When orthorhombic Nd$_{2}$NiO$_{4}$ in Cmce is calculated with r²SCAN+U (remark: 4f moments left out), the largest atomic magnetic moment is 1.61 μB, the spontaneous magnetization is 0.00 T and the energy change from FM to the most stable non-FM ordering is -120 meV per magnetic atom. Experimentally, Nd2NiO4 (low-temperature tetragonal (LTT) Ruddlesden-Popper, P42/ncm) has an ordered moment of 3.2 μB (powder, for Nd, 1.5 K, earlier experiment).
When trigonal Ta$_{5}$Mo in P$\bar{3}$m1 is calculated with DFT (PBEsol), the lowest ω$_{opt}$(Γ) (< 0 if imaginary) is 106.3 cm⁻¹, the phonon resistivity ρ$_{ph}$ perpendicular to c at room temperature is 16.73 μΩ·cm, the ρ$_{c}$ (phonon-limited, 300 K) is 16.59 μΩ·cm, the electron-phonon coupling constant λ is 0.670 and the electron mean free path (EMFP) at room temperature is 4.273 nm.
When amorphous Sb49In19Te32 is calculated with r²SCAN+rVV10 (remark: a learned potential made the glass), the specific heat capacity in the harmonic approximation at 100 K is 0.172 J/(g K), the specific heat capacity in the harmonic approximation at 150 K is 0.188 J/(g K), the specific heat capacity in the harmonic approximation at 200 K is 0.195 J/(g K), the specific heat capacity in the harmonic approximation at 250 K is 0.198 J/(g K), the specific heat capacity in the harmonic approximation at room temperature is 0.200 J/(g K) and the specific heat capacity in the harmonic approximation at 400 K is 0.202 J/(g K).
When monoclinic In₂AlBi₃ in Cm is calculated with DFT (PBEsol), the cell length a is 6.480 Å, the lattice parameter b is 5.997 Å, the cell parameter along the c axis is 8.815 Å, the crystallographic density D$_{x}$ is 8.774 g/cc, the average nearest-neighbor distance is 2.974 Å and the interaxial angle β in the conventional cell is 102.5 degrees.
We ran DFT (PBEsol) on In3Ga2P5 in R3m and found that its directionally averaged hole effective mass (harmonic mean) is 0.152 m₀, its polycrystalline shear modulus in the Voigt-Reuss-Hill approximation is 37.76 GPa, its Young's modulus (Voigt–Reuss–Hill average) is 96.39 GPa, its c$_{11}$ is 126.7 GPa and its c$_{12}$ is 45.16 GPa.
When monoclinic Sr$_{5}$As$_{2}$P$_{6}$ in C2/m is calculated with HSE06 hybrid DFT, the calculated smallest direct band-gap energy E$_{g}$,dir is 1.84 eV and the calculated band gap in the presence of spin-orbit coupling is 1.70 eV.
We ran r²SCAN+rVV10 shifted to the HSE06 gap on orthorhombic ordered Ca$_{3}$Sb$_{0.5}$As$_{1.5}$ in Cmc2$_{1}$ and found that its long-wavelength refractive index is 2.82, its electronic dielectric constant is 7.94, its real refractive index (589 nm) is 3.28, its long-wavelength Δn is 0.097, its refractive-index anisotropy at 589 nm is 0.297 and its direct optical absorption onset E$_{onset}$ at 1 μm⁻¹ is 1.43 eV.
When BaNiC2 in Amm2 is calculated with r2SCAN meta-GGA, the hydrostatic pressure coefficient of the energy gap is 3.9 meV/GPa, the calculated ∂E$_{g}$/∂(ln V) is -0.37 eV, the calculated direct band gap deformation potential ∂E$_{g}$,dir/∂ln V is 0.53 eV and the bulk modulus (K) is 94.3 GPa.